Calculated properties

When NiRuAl2 [P4/mmm] is calculated with DFT (PBEsol), the bulk modulus is 192 GPa. When AuNbI6 [P-31c] is calculated with r²SCAN+rVV10, the E_f is -0.3 eV atom⁻¹. When cubic SrTiO3 (pressurized to 4.5 GPa) is calculated with rSCAN, the calculated band gap E_g is 2.3 eV. When SrTiO3 (Pm-3m) at ambient pressure is measured, the band gap is 3.2 eV (298 K). When a two-dimensional structure of ordered Sn0.75Ge0.25Se2 [P-3m1] (2L) is calculated with PET-MAD-S 1.6+D3(BJ) (machine-learned potential), the cleavage energy E_cl is 0.3 J m-2. When LiBaF3 [Pm-3m] (at 6 GPa) is calculated with PET-OMat-S (machine-learned potential), the mean κ_lat (T = 300 K) is 3.868 W/mK and the isotopically pure lattice thermal conductivity κ_pure at 300 K, averaged over x, y and z is 3.891 W/mK. We ran HSE06 hybrid DFT on Li2MgSiSe4 [Pc] and found that its calculated minimum direct band gap is 3.81 eV. We ran r2SCAN meta-GGA on LiVO2F2 [P2_1/m] and found that its net magnetization is 0.0 Bohr magnetons per atom. When brannerite-type CdV2O6 [C2/m] is calculated with r2SCAN meta-GGA, the m*_DOS,e is 6.71 m₀, the m*_e along the lightest axis is 1.49 m₀, the largest principal value of the conduction-band effective mass tensor is 7.50 m₀, the energy of the next band above the CBM at the same k-point, relative to the CBM is 0.35 eV, the hole density-of-states effective mass is 2.50 m₀ and the lowest hole effective mass in any crystal direction is 0.90 m₀. When RbGaO2 [Pbca] is calculated with r2SCAN meta-GGA (remark: without LO-TO splitting), the ω_max(Γ) is 802 cm⁻¹. We ran r2SCAN meta-GGA on ScIrSi [Pnma] and found that its E_f is -1.2 eV atom⁻¹. We ran r²SCAN+D4 on ScSF [Pmmn] and found that its frequency of the softest optical mode at the Brillouin-zone center is 113 cm⁻¹ and its frequency of the highest optical mode at the Γ point (LO–TO splitting included) is 513 cm⁻¹. We ran r2SCAN meta-GGA on Rh3BeZnSi [P3m1] and found that its E_f is -0.7 eV atom⁻¹. We ran DFT (PBE) on LaRuGa [P4/nmm] (lattice fixed to that of LaRuSi) and found that its electronic DOS in a window of about ±0.2 eV centered on the Fermi energy is 0.869 states/eV per atom. When ordered Mg0.5Cd0.5Se [P3m1] is calculated with DFT (PBEsol) (remark: without LO-TO splitting), the ω_max(Γ) is 297 cm⁻¹. We ran r²SCAN+rVV10 with independent particles and HSE06's gap, at long wavelengths on Ge2SbTe3Cl [R3m] and found that its independent-particle birefringence Δn in the long-wavelength limit is 0.631 and its zero-frequency IPA refractive index n(0) is 5.06. When Li2MnSeS [I2_12_12_1] is calculated with r2SCAN meta-GGA, the crystal density is 3.02 g/cm^3, the ΔE vs. competing phases is 42 meV/atom and the cohesive energy (E_coh) is 3.64 eV atom⁻¹. When SrRh2P2 [I4/mmm] is calculated with DFT (PBEsol), the crystal density is 6.617 g/cm^3, the mean distance to the closest neighbouring atom is 2.514 Å, the lattice parameter a is 3.908 Å, the lattice parameter c is 11.68 Å and the ⟨d⟩ from the Rh site to its 4 NNs is 2.340 Å. In the lab, it shows a = 3.937, c = 11.715 Å (single crystal, 297.9 K, single-crystal X-ray diffraction). We ran DFT (PBEsol) on Li2AuGe [F-43m] and found that its ρ_max/ρ_min over crystal directions is 1.00, its phonon contribution to the resistivity at T = 300 K along the best-conducting axis is 11.98 μΩ-cm, its ρ(300 K) for 8 nm × 8 nm wire is 23.8 μΩ-cm, its Drude transport lifetime τ_tr at T = 300 K is 8.9 fs, its plasma frequency (PBEsol) is 6.79 eV and its phonon-limited electrical resistivity at 77 K from the Ziman formula is 2.19 μΩ-cm. We ran r2SCAN meta-GGA on BiScInN3 [I4mm] (remark: doubtful: the gap is so narrow that the bands may be crossed or inverted) and found that its calculated lowest direct bandgap is 1.324 eV. When Zn3NSb [Pm-3m] is calculated with PET-OMAD-S (machine-learned potential) (remark: without LO-TO splitting), the ω_max(Γ) is 345 cm⁻¹. When Pb2MgReO6 [Fm-3m] is calculated with r2SCAN meta-GGA, the lowest plasma energy E_p over electric-field directions is 2.34 eV, the fraction of incident solar radiation absorbed by a flat surface is 76 %, the light transmittance τ_v of a layer of thickness 200 nm under daylight illumination is 65 %, the optical reflectivity at a wavelength of 633 nm is 19 %, the −ε′/ε″ (633 nm) is 0.00 and the absolute reflectance anisotropy between polarizations at 633 nm is 0 points. We ran r²SCAN+rVV10 on Li3LaSb2 [P-3m1] and found that its E_f is -1.0 eV atom⁻¹. We ran PET-OMAD-S (machine-learned potential) on Al2NP [R-3m] (remark: without LO-TO splitting) and found that its ω_max(Γ) is 494 cm⁻¹. We ran DFT (PBE) on Sc3Ga [Pm-3m] and found that its maximum local magnetic moment is 0.32 μB, its saturation magnetic polarisation J_s is 0.18 T, its absolute spin polarisation at the Fermi level is 43 % and its energetic preference for ferromagnetism over the lowest-lying alternative ordering is 6.4 meV per magnetic atom.